At the a Pourbaix diagram (r2SCAN, with tabulated energies of ions and oxides) level, WB4 [P63/mmc] (pH: 7) shows a Pourbaix decomposition energy at pH 7 and 1.23 V of 6.77 eV per atom, a mole fraction of constituent elements other than O and H leached or evolved as gas at 1.23 V, pH 7 of 100 % and a volume ratio of oxygen-containing solid products to the parent phase at pH 7 and 1.23 V of 0.0.